Computed values

Co6Ir3Rh (P3m1) by PBEsol+DMFT → electronic heat capacity coefficient γ 126.1 mJ/(mol K²)
Co2In3Ni (P4/mmm) by PBEsol+DMFT → electronic heat capacity coefficient γ 23.520 mJ/(mol K²)
RhAl2In (I-4m2) by PBEsol+DMFT → electronic heat capacity coefficient γ 6.884 mJ/(mol K²)
Al3Ni (Cmcm) by PBEsol+DMFT → electronic heat capacity coefficient γ 2.868 mJ/(mol K²)
NiSi4Ti (R-3m), +0.75% [11-20] uniaxial strain by PBEsol+DMFT → electronic heat capacity coefficient γ 5.586 mJ/(mol K²)
C8CrTa4WZr2 (P-1) by PBEsol+DMFT → electronic heat capacity coefficient γ 39.95 mJ/(mol K²)
NbO3Sr (I4/mcm) by PBEsol+DMFT → electronic heat capacity coefficient γ 4.450 mJ/(mol K²)
Co4InSbSn2 (I4/mmm) by PBEsol+DMFT → electronic heat capacity coefficient γ 20.312 mJ/(mol K²)
AgHfPdPt (I-4m2) by PBEsol+DMFT → electronic heat capacity coefficient γ 3.412 mJ/(mol K²)
CuIr8 (110) (I4/mmm), 17.2 Å thick film by PBEsol+DMFT → electronic heat capacity coefficient γ 24.111 mJ/(mol K²)
NbS2 (R-3m), -0.5% equibiaxial strain in (0001) by PBEsol+DMFT → electronic heat capacity coefficient γ 4.938 mJ/(mol K²); vs expt.: NbS2 (P63/mmc): Sommerfeld coefficient = 18.39 mJ/(mol K²) (below 10 K, from the heat capacity, on a polycrystal)
Hf2IrMn (I4/mmm) by PBEsol+DMFT → electronic heat capacity coefficient γ 1.740 mJ/(mol K²)
VCuAl (P4/nmm) by PBEsol+DMFT → electronic heat capacity coefficient γ 5.229 mJ/(mol K²)
L12 Al3Ti by PBEsol+DMFT → electronic heat capacity coefficient γ 5.932 mJ/(mol K²)
MoP (P-6m2) by PBEsol+DMFT → electronic heat capacity coefficient γ 1.964 mJ/(mol K²); vs expt.: Sommerfeld coefficient = 2.38 mJ/(mol K²) (from the heat capacity, on a single crystal)
Hf2RhZn (P4/mmm) by PBEsol+DMFT → electronic heat capacity coefficient γ 5.092 mJ/(mol K²)
LaRhScSi2 (I-4m2) by PBEsol+DMFT → electronic heat capacity coefficient γ 6.985 mJ/(mol K²)
CaFeGe2Pt (I-4m2), in the unit cell of CaCuFeGe2 by PBEsol+DMFT → electronic heat capacity coefficient γ 8.150 mJ/(mol K²)
NiRhZr6 (Pm-3) by PBEsol+DMFT → electronic heat capacity coefficient γ 22.104 mJ/(mol K²)
ordered HfZr0.5Ti0.5CSi (Pm), (1+1) SL by PBEsol+DMFT → electronic heat capacity coefficient γ 3.164 mJ/(mol K²)
NiSbSc2 (Amm2) by PBEsol+DMFT → electronic heat capacity coefficient γ 5.532 mJ/(mol K²)
Se3Te3VZr2 (P3m1) by PBEsol+DMFT → electronic heat capacity coefficient γ 26.541 mJ/(mol K²)
Fe4Hf3Nb (P4/mmm) by PBEsol+DMFT → electronic heat capacity coefficient γ 24.280 mJ/(mol K²)
V3Mn2ReCo3Pt3 (P-1), -1.5% biaxial strain in the (100) plane by PBEsol+DMFT → electronic heat capacity coefficient γ 88.96 mJ/(mol K²)
B2InMo4P (P-6m2) by PBEsol+DMFT → electronic heat capacity coefficient γ 10.392 mJ/(mol K²)
CsCl-type CoGa by PBEsol+DMFT → electronic heat capacity coefficient γ 3.716 mJ/(mol K²)
MoTa4 (R-3m) by PBEsol+DMFT → electronic heat capacity coefficient γ 14.375 mJ/(mol K²)
CuNb2Sb3 (P-4m2) by PBEsol+DMFT → electronic heat capacity coefficient γ 10.002 mJ/(mol K²)
ZrNbSi2Bi2 (P4mm) by PBEsol+DMFT → electronic heat capacity coefficient γ 4.320 mJ/(mol K²)
ordered Mo0.5W0.5Ge2 (Cmmm) by PBEsol+DMFT → electronic heat capacity coefficient γ 1.563 mJ/(mol K²)
S2Se4SnV2 (C2/m) by PBEsol+DMFT → electronic heat capacity coefficient γ 17.451 mJ/(mol K²)
Rh3Sb (I4/mmm) by PBEsol+DMFT → electronic heat capacity coefficient γ 17.884 mJ/(mol K²)